monoclinic ZnPt3B [C2/m] by r2SCAN => perceptual lightness L* 80, CIELAB red-green coordinate a* 1, CIELAB b* 5, C* (CIELAB color) 6
Sc2CrMoN4 [P1] by r2SCAN => mass density 5.88 g/cc, decomposition energy (negative if stable) 57 meV atom⁻¹, E_coh 5.94 eV per atom
monoclinic CoNiCa2Si4O12 [C2] by HSE06 => calculated lowest direct bandgap 4.89 eV
orthorhombic Ti5Gd7O20 [Pmc2_1] by HSE06 => calculated band gap 2.62 eV
AuInAs2 [P2/m] by r2SCAN => E_form -0.08 eV per atom
InN (10-10) on top of cubic C (100), coincidence cell 3 by r²SCAN+rVV10 with HSE06 band edges (remark: this method missed its lab check) => valence band offset (film relative to the substrate) -0.26 eV, conduction band offset (film relative to the substrate) -4.88 eV
ScSbTe3 [Pnma] by AMSET without the carriers' screening of phonons (r²SCAN's bands fitted to HSE06's, with spin-orbit coupling) => Fröhlich scattering fraction for holes in the impurity-free crystal at 600 K 97 %, thermoelectric power factor (PF) anisotropy ratio, best/worst axis, with hole doping optimized for the best axis (AMSET, T = 600 K) 39.6, maximum p-type power factor along the best axis at 600 K from AMSET 20.5 μW/(cm K²), hole conductivity σp from AMSET (10¹⁹ holes/cm³, 600 K) 12 S/cm, μh (p = 10¹⁹ cm⁻³, 600 K, AMSET) 7 cm2/V·s
monoclinic TaInSr2O6 [P2_1/c], hole carriers by HSE06 with spin–orbit coupling => thermoelectric power at 900 K and a carrier density of 1e+18 cm⁻³ 872 μV/K, thermoelectric power at 900 K and a carrier density of 1e+19 cm⁻³ 674 μV/K, thermoelectric power at 900 K and a carrier density of 1e+20 cm⁻³ 476 μV/K, thermoelectric power at 900 K and a carrier density of 1e+21 cm⁻³ 279 μV/K
chalcopyrite magnesium silicon arsenide [I-42d], Si_As center by r²SCAN with HSE06 band edges => N_unpaired (q = +1) 0.00, N_unpaired (q = 0) 1, N_unpaired (q = -1) 0.00
tetragonal AlCu7Ca2 [P-4m2] by r2SCAN => spectral width of the hyperbolic regime 0.00 eV, ⟨ε2^inter⟩ (800–2500 nm) 40
PrV2Al20 [Fd-3m] by r2SCAN => imaginary part of the interband dielectric function at 0.5 eV 153, imaginary part of the interband dielectric function at 0.75 eV 129, imaginary part of the interband dielectric function at 1 eV 94, imaginary part of the interband dielectric function at 1.25 eV 62, imaginary part of the interband dielectric function at 1.5 eV 43, imaginary part of the interband dielectric function at 2 eV 25
Gd5Pt3 [P63/mcm] by r2SCAN => calculated Eg^SOC 0.00 eV
triclinic Hf7CeO16 [P-1], at 600 K by r2SCAN => 50% thermal conductivity accumulation frequency 60 cm^-1, 90% thermal conductivity accumulation frequency 223 cm^-1
iodosodalite (Al3Na4Si3O12I) by r2SCAN => volume per atom 15.9 A^3/atom [observed: volume = 16.02 Å³/atom (293 K, diffraction)]
monoclinic PaCs2I4Cl2 [C2/m] by r²SCAN+rVV10 => energy separation to the next valence band of the same spin 1.70 eV, ΔE to VB top of opposite spin 1.73 eV
triclinic C22H32NiO4P2S4 [P-1] by r²SCAN+rVV10 => H–C nearest-neighbor distance 1.08 Å, C–O nearest-neighbor distance 1.35 Å, C–C nearest-neighbor distance 1.38 Å, P–O nearest-neighbor distance 1.59 Å, P–S nearest-neighbor distance 2.01 Å, Ni–S nearest-neighbor distance 2.22 Å